{"compound": "Mg₀.₁₂₅Zn₀.₈₇₅O/Cd₀.₁₈₇₅Zn₀.₈₁₂₅O heterostructure on ZnO(10−10)", "method": "HSE06 + spin-orbit coupling", "remark": "this method failed a lab check: barrier for holes", "hole barrier from the first layer into the second [eV]": -0.199}
{"compound": "dipotassium magnesium dicarbonate", "space_group": "R-3m", "method": "r²SCAN", "gap slope with pressure [meV/GPa]": -3.3, "computed gap slope with log volume [eV]": 0.18, "computed least direct gap slope with log volume [eV]": 0.18, "hydrostatic bulk modulus [GPa]": 55.1, "experiment": "bulk modulus 57 GPa (single crystal, synchrotron single-crystal XRD in a diamond-anvil cell)"}
{"compound": "MnIr₂Al₃", "space_group": "P4/mmm", "method": "SOGGA", "lowest optical phonon at the zone centre (negative if imaginary) [cm⁻¹]": 102.4}
{"compound": "Sc₃SiSe₂", "space_group": "C2/c", "method": "r²SCAN", "resistivity at 300 K [μΩ cm]": 20}
{"compound": "Sr₂OsO₅(OH)", "space_group": "P1", "method": "r²SCAN", "Neel temperature [K]": 16, "mean field temperature [K]": 26, "Curie Weiss temperature [K]": -32, "magnon bandwidth [meV]": 15, "fastest magnon speed [km/s]": 11, "slowest magnon speed [km/s]": 2.0}
{"compound": "Ga₃In₂Bi₅", "space_group": "I-4m2", "system": "(100) in-plane biaxial strain of +2.4%, no out-of-plane cell relaxation", "method": "HSE06", "computed band gap [eV]": 0.0}
{"compound": "BaAgCdCl₆", "space_group": "C2", "method": "r2SCAN+rVV10", "hole mass (along b) [m_e]": 2.4, "hole mass (at 2° from a) [m_e]": 23}
{"compound": "gamma-titanium monoaluminide", "space_group": "P4/mmm", "method": "PBE0", "volume [Å³ per atom]": 16}
{"compound": "CaPdZnAl", "space_group": "R3m", "method": "r²SCAN", "field gradient Vzz (Al) [×10²¹ V/m²]": 4.37, "field gradient's asymmetry (Al)": 0.00, "quadrupole coupling size (Al) [MHz]": 15.5, "highest NQR line (Al) [MHz]": 4.64}
{"compound": "NbV₂As₃", "space_group": "Pmc2₁", "method": "r2SCAN + spin-orbit coupling", "magnetic anisotropy constant [MJ/m³]": 0.26, "magnetic anisotropy energy [meV per magnetic atom]": 0.079}
{"compound": "CdI2-type silicon(IV) sulfide", "space_group": "P-3m1", "system": "at p = 3 GPa", "method": "r2SCAN+D3(BJ)", "volume [Å³ per atom]": 17, "experiment": "SiS2 (I-42d) at ambient pressure: volume 21.34 Å³/atom (diffraction)"}
{"compound": "Au₂BrI", "space_group": "P4₂cm", "system": "2D form, 4-layer", "method": "rVV10", "cleavage energy [J/m²]": 0.4}
{"compound": "Tl2SrTa2O7", "space_group": "I4/mmm", "method": "r2SCAN + spin-orbit coupling", "valence spin splitting [meV]": 0.00, "valence spin splitting coefficient α [eV Å]": 0.00, "conduction spin splitting [meV]": 0.00, "conduction spin splitting coefficient α [eV Å]": 0.00}
{"compound": "zinc diazide", "space_group": "C2", "method": "r2SCAN shifted to the HSE06 gap", "refractive index at long wavelengths": 1.86, "electronic permittivity": 3.44, "refractive index at 589 nm": 1.90, "birefringence at long wavelengths": 0.641, "birefringence at 589 nm": 0.700, "Abbe number": 25}
{"compound": "SrMo₂O₄(AsO₄)₂", "space_group": "P2₁/c", "method": "r²SCAN", "formation energy [eV per atom]": -2.0}
{"compound": "CaCu₂", "space_group": "Imma", "method": "r²SCAN", "unscreened plasma energy of free electrons [eV]": 5.07, "least unscreened plasma energy over polarisations [eV]": 4.55, "lowest plasmon [eV]": 7.57, "plasmonic quality −ε1/ε2 at 633 nm": 0.56, "sunlight absorbed by an opaque piece [%]": 34, "daylight through a 10 nm film [%]": 32}
{"compound": "Zn2GeS4", "space_group": "I-42m", "method": "r²SCAN", "refractive indices for light polarised (across c)": 2.319, "refractive indices for light polarised (along c)": 2.364}
{"compound": "C₈HCsN₄O₂", "space_group": "P-1", "system": "valence-band holes", "method": "HSE06 + spin-orbit coupling", "Seebeck coefficient at 300 K (doping 1e+18 per cm³) [μV/K]": 682, "Seebeck coefficient at 300 K (doping 1e+19 per cm³) [μV/K]": 484, "Seebeck coefficient at 300 K (doping 1e+20 per cm³) [μV/K]": 287, "Seebeck coefficient at 300 K (doping 1e+21 per cm³) [μV/K]": 102}
{"compound": "AgBTe₂", "space_group": "C2/m", "method": "r²SCAN", "density of states within about 0.2 eV of the Fermi level [states/eV per atom]": 0.284}
{"compound": "BiF5", "space_group": "I4/m", "system": "(100) surface, ending in F over F, from the bulk band edges", "method": "r2SCAN+rVV10", "surface electron affinity [eV]": 8.3}
{"compound": "Sc₂SnO₂", "space_group": "I4/mmm", "system": "neutral Sn-site vacancy, Sn-rich growth conditions", "method": "r²SCAN", "unrelaxed formation energy [eV]": 1.37, "change of net moment [μB]": 0.0}
{"compound": "hexagonal diamond elemental tin", "method": "r²SCAN", "field gradient Vzz (Sn) [×10²¹ V/m²]": 0.92, "field gradient's asymmetry (Sn)": 0.00}
{"compound": "CaFe2Al", "space_group": "Pmma", "method": "r²SCAN", "colour CIELAB (L*)": 78, "colour CIELAB (a*)": 1, "colour CIELAB (b*)": 4, "colour CIELAB (C*)": 5}
{"compound": "V₄InC₂P", "space_group": "P-6m2", "method": "r²SCAN", "mean Bader charge (V) [e]": 1.29, "mean Bader charge (In) [e]": -0.50, "mean Bader charge (C) [e]": -1.78, "mean Bader charge (P) [e]": -1.08}
{"compound": "TiGaSn", "space_group": "P1", "method": "r²SCAN", "volume [Å³ per atom]": 21}
{"compound": "Rh₃Au", "space_group": "Pm-3m", "method": "LDA", "density of states within about 0.4 eV of the Fermi level [states/eV per atom]": 1.658, "highest zone-centre vibration of the computed cell [cm⁻¹]": 222.7, "largest spin moment on one atom [μB]": 0.000, "energy of mixing from Au and Rh in the Fm-3m structure [meV/atom]": 220.5}
{"compound": "Pd₄Sn₃Si", "space_group": "Pm", "method": "r²SCAN", "width of hyperbolic range [eV]": 0.00, "mean interband ε2 from 800 to 2500 nm": 29}
{"compound": "V2Ru2SbAs", "space_group": "Pm", "method": "HSE06", "computed least direct gap [eV]": 1.31, "computed band gap with spin-orbit coupling [eV]": 1.06, "computed least direct gap with spin-orbit coupling [eV]": 1.28}
{"compound": "Er₂Au", "space_group": "Pnma", "method": "r²SCAN", "permittivity at 633 nm (ε1)": -0.65, "permittivity at 633 nm (ε2)": 20}
{"compound": "amorphous Ge25Sb13Ga11Te51", "method": "a learned potential", "density [g/cm³]": 5.500, "number density [atoms/nm³]": 31.04, "mean coordination": 3.132}
{"compound": "Ca2RhAl3", "space_group": "P63/mmc", "method": "PET-OMat-S (machine-learned potential)", "volume [Å³ per atom]": 20}
{"compound": "BaMnP2O7", "space_group": "P21/c", "method": "r2SCAN+U", "net magnetic moment [μB per atom]": 0.0}